Calculations on Im-3m Li(100) on an I4₁/amd WB(001) substrate with r2SCAN+rVV10 yield a W_sep of 2.23 J/m², a smallest cross-interface atomic separation of 2.22 Å and a work function difference (film minus the substrate) of -1.59 eV.
Calculations on WNiPt₁₄ (P4/mmm) with DFT-r2SCAN yield a magnetic moment per atom of 0.00 μ_B/atom.
Calculations on Sr₂ZnSn₂OS₆ (P-42₁m) with vdW-DF3-opt2 yield a lattice parameter a of 9.656 Å and a unit cell dimension c of 6.313 Å. When it is measured, a = 9.664, c = 6.33 Å (tetragonal).
Calculations on Nb₂Ni₇ (C2/m) (+4.5% shear strain between [100] and [010]) with DFT-r2SCAN yield a DOS near E_F (about ±0.2 eV) of 0.726 states/eV per atom, an E_strained − E_unstrained of 8.650 meV per atom and a tangential stress of 5.161 GPa.
Calculations on pyrochlore Gd₂Hf₂O₇ with DFT-r2SCAN (remark: without LO-TO splitting) yield a highest Γ-point phonon frequency of 790 cm⁻¹. Experiment gives it a highest zone-centre phonon of 767 cm⁻¹ (powder, Raman).
Calculations on CuIrAl₁₀ (Pmmm) (+2.25% shear strain between [010] and [001]) with DFT-r2SCAN yield a nearest-neighbor distance averaged over all atoms of 2.683 Å, a shortest Cu nearest-neighbour distance of 2.573 Å and a distance from copper to the furthest atom in its first coordination sphere of 2.843 Å.
Calculations on Ba₂Pt₄Ge₃Bi (P-4m2) with DFT-r2SCAN yield an average atomic basin volume of barium from Bader analysis of 24.0 Å3, an average atomic basin volume of platinum from Bader analysis of 24.7 Å3, an average atomic basin volume of germanium from Bader analysis of 17.4 Å3 and an average atomic basin volume of bismuth from Bader analysis of 23.1 Å3.
Calculations on a Zr₅Ge₃ contact on GaN(0001) with DFT-r2SCAN yield an interface energy per unit area of 0.55 J/m².
With DFT-r2SCAN, we obtain for NH₄CsF₂ (Pnma) a m_e* of 0.52 mₑ.
With DFT-PBEsol, we obtain for Ni₄AgAuSn₈ (C2/m) a formation enthalpy of -0.24 eV per atom.
Calculations on Ca12Cu6Ga (Im-3) with DFT-r2SCAN yield a Cu quadrupolar coupling constant C_Q (absolute value) of 17.2 MHz, a highest-frequency Cu NQR line of 8.61 MHz and an EFG V_zz (Ga) of 0.00 ×10²¹ V/m².
With DFT-r2SCAN, we obtain for enargite (Cu₃AsS₄) a formation enthalpy of -0.28 eV per atom. Measurements on Cu3AsS4 (Pmn21) find a formation enthalpy of -172.2 kJ/mol (powder, 298 K, EMF).
Calculations on LiMnO₄ (Cmcm) with DFT-r2SCAN yield a bulk modulus of 32 GPa.
Calculations on a-Ge₇Te₃₈S₅₅ (at.%) with r2SCAN+rVV10 (remark: a learned potential made the glass) yield a ρ of 3.96 g cm⁻³.
With DFT-r2SCAN, we obtain for BaHfSb2O8 (P-3m1) (remark: doubtful: two programs disagree under PBEsol) a unit cell dimension c of 7.341 Å and an average of the 4 shortest interatomic distances from the Sb site of 1.871 Å.
With DFT-r2SCAN, we obtain for Mg2Fe12P7 (Pm) a density of electronic states at ε_F of 0.40 per eV per atom.